Calculated properties

crystal; space group; system; theory; remark; result; experimental value
Zn3MoO6; C2; -; DFT-r2SCAN; -; net magnetic moment μ 0.00 μB per atom; -
tetragonal FeMoTa₂; No. 123; -; r²SCAN + spin-orbit coupling; -; "MAE per unit volume 4.36 MJ/m³; magneto-crystalline anisotropy energy E_MCA 1.7 meV per magnetic atom"; -
monoclinic In₂Mn₃Sb₃O₁₄; No. 12; -; r²SCAN+U; -; "nearest-neighbour bond length d(Mn–O) 1.93 angstrom; nearest-neighbour bond length d(Sb–O) 1.93 angstrom; nearest-neighbour bond length d(In–O) 2.16 angstrom"; -
SrCa3Hf4O12; Pm; self-trapped hole; DFT-r2SCAN; -; "E_ST 0.72 eV; energy level above the valence band maximum 1.92 eV; energy cost of the lattice distortion 1.20 eV; activation energy for hopping 0.41 eV"; -
hexagonal Sn₃Hf₅O; No. 193; -; DFT-r2SCAN; -; "free-carrier plasma energy without interband screening 3.11 eV; minimum principal-axis bare plasma energy ħω_p,min 2.46 eV; ħω of the lowest plasmon 16.16 eV; solar absorptivity of the opaque material 49 %; VLT (10 nm film) 23 %; energy width ΔE of the hyperbolic window 0.00 eV"; -
tetragonal ScGeSbO₆; No. 102; Mg-for-Sc substitution (Mg_Sc); r²SCAN with HSE06 band edges; further charges may be stable; "charge-state transition level (0/1-) referenced to the VBM 0.82 eV; charge-state transition level (0/1-) under the CBM 2.97 eV"; -
orthorhombic C₇H₇N₃; No. 29; -; r²SCAN+rVV10; -; electron effective mass 1.80 m_0; -
hexagonal Sc₆SiBi₂; No. 189; -; DFT-r2SCAN; -; net magnetic moment μ 0.43 μB per atom; -
příbramite (copper antimony diselenide); No. 62; interstitial Cu (Cuᵢ), in the growth that favours it most; r²SCAN+rVV10 with HSE06 band edges; further charges may be stable; "defect formation energy at the valence band maximum (q = +1) 0.19 eV; defect formation energy at the valence band maximum (q = -1) 2.42 eV"; -
amorphous Nb54Ta37Hf9 oxide; -; -; r²SCAN+rVV10; a learned potential made the glass; "minimum thermal conductivity κ_min at 300 K from the Cahill model 0.77 W m⁻¹ K⁻¹; Cahill–Pohl κ_min in the high-temperature limit 0.83 W m⁻¹ K⁻¹; longitudinal sound velocity 4.18 km/s; transverse acoustic velocity 2.33 km/s"; -
Au deposited on Ga₂AsSb (110); -; -; r²SCAN with HSE06 band edges; "this method failed a lab check: a barrier's change between two contacts on one III–V crystal; this method failed a lab check: a barrier's change between two nitrides or other such compounds on Si or Ge"; "Schottky barrier to the conduction band 0.26 eV; Schottky barrier to the valence band 0.15 eV"; -
orthorhombic chromium monoboride; -; -; revPBE+D3; -; spin moment per Cr atom 0.00 μ_B; -
orthorhombic V₃O₅B; No. 18; -; r²SCAN+U; -; "electric field gradient (EFG) V_zz at boron nuclei 2.72 ×10²¹ V/m²; asymmetry parameter of the electric field gradient at B 0.00; magnitude of e²qQ/h at the B site 2.67 MHz; highest NQR transition frequency for B 1.33 MHz"; -
trigonal Ga₆CuCa₂; No. 164; -; DFT-r2SCAN; -; "free-carrier plasma energy without interband screening 5.44 eV; minimum principal-axis bare plasma energy ħω_p,min 4.69 eV; ħω of the lowest plasmon 13.60 eV; LSPR quality factor −ε′/ε″ (λ = 633 nm) 0.82; solar absorptivity of the opaque material 29 %; VLT (10 nm film) 25 %"; -
monoclinic CdBiO₂Cl; No. 11; CB electrons; r²SCAN + spin-orbit coupling; -; "S (600 K, doping 1e+18 cm⁻³) -617 μV/K; S (600 K, doping 1e+19 cm⁻³) -420 μV/K; S (600 K, doping 1e+20 cm⁻³) -232 μV/K; S (600 K, doping 1e+21 cm⁻³) -88 μV/K"; -
SnPd₂Hf; -; (110)-cut slab, about 9 Å thick; DFT-PBEsol; -; vacuum work function 4.28 eV; -
RbCuFe2Cl8; C2/m; -; r²SCAN+U+rVV10; -; mean Fe spin moment together with the spin it induces in its surroundings 5 μ_B; -
tetragonal Sr₅Sb₃O; No. 140; -; r²SCAN+rVV10; -; "effective hole mass parallel to the ab plane 0.43 m_0; c-axis hole mass m_h,c 9.7 m_0"; -
Ca3Ga2N4; C2/c; at 300 K; DFT-r2SCAN; -; "lattice thermal conductivity along the a axis 4.5 W m⁻¹ K⁻¹; phonon thermal conductivity along b 4.4 W m⁻¹ K⁻¹; lattice thermal conductivity along [001] 5.3 W m⁻¹ K⁻¹"; -
rhombohedral Cu₂Li₇N₃; No. 166; -; DFT-r2SCAN; -; "formation energy relative to the convex hull 11 meV atom⁻¹; cohesive energy (E_coh) 3.16 eV per atom; mass density 2.82 g/cm^3"; -
ZnGeN2; R-3m; -; DFT-r2SCAN; -; "mass density 7.264 g/cm^3; mean distance to the closest neighbouring atom 2.075 angstrom; a-axis lattice constant 2.954 angstrom; lattice parameter c 15.07 angstrom; mean bond length between the Ge site and its 6 nearest neighbours 2.029 angstrom"; -
monoclinic PtPdB; No. 10; -; DFT-r2SCAN; -; "ε_1 at 633 nm 6.2; imaginary dielectric function ε_2(633 nm) 18"; -
monoclinic GaPt₃Pd₄; No. 12; -; DFT-r2SCAN; -; "elastic tensor component C44 63.1 GPa; elastic tensor component C55 34.3 GPa; elastic tensor component C66 79.0 GPa; elastic tensor component C15 -23.6 GPa; elastic tensor component C25 -0.5 GPa; elastic tensor component C35 29.9 GPa"; -
triclinic AuCd₇Ag₁₆Si₈O₃₂; No. 1; -; DFT-r2SCAN; -; formation energy from the elements -1.43 eV per atom; -
orthorhombic PdHf₃C; No. 63; -; DFT-r2SCAN; -; "Bader partial charge averaged over Hf sites 1.47 e; Bader partial charge averaged over Pd sites -2.09 e; Bader partial charge averaged over C sites -2.31 e"; -
orthorhombic RhCaSb; No. 62; -; DFT-r2SCAN; -; "imaginary dielectric function ε_2 (interband only) at 3 eV 9.1; imaginary dielectric function ε_2 (interband only) at 5 eV 6.2"; -
ZnS2; Pa-3; -; DFT-r2SCAN; -; "one-dimensional r.m.s. amplitude of vibration of zinc atoms at 298 K 0.113 angstrom; one-dimensional r.m.s. amplitude of vibration of sulfur atoms at 298 K 0.084 angstrom"; -
AgInTe2; I-42d; at 3 GPa; DFT-PBEsol; -; mean atomic volume 31.1 Å³/atom; AgInTe2 (I-42d) at ambient pressure: volume = 33.02 Å³/atom (diffraction)
orthorhombic PdBa₃As₄; No. 71; -; r²SCAN+rVV10; -; density of electronic states at ε_F 0.22 per eV per atom; -
rhombohedral Zr₂Al₄C₅; No. 166; In-for-Al substitution (In_Al) (site 2 of 2), 25% In; DFT-PBEsol; -; DOS within ~0.4 eV of E_F 0.159 states/eV per atom; -
cubic GaIn₈Pt₃; No. 221; neutral In antisite on the Pt site (In_Pt), 24-atom cell; HSE03; -; DOS within ~0.4 eV of E_F 0.277 states/eV per atom; -
orthorhombic Zn₈SSeTe₆; No. 25; neutral Te antisite on the Zn site (Te_Zn) (next to 1 S and 3 Te), 32-atom cell; DFT-PBEsol; -; "theoretical largest energy gap near the Fermi level 0.549 eV; theoretical highest occupied to lowest unoccupied eigenvalue gap 0.000 eV"; -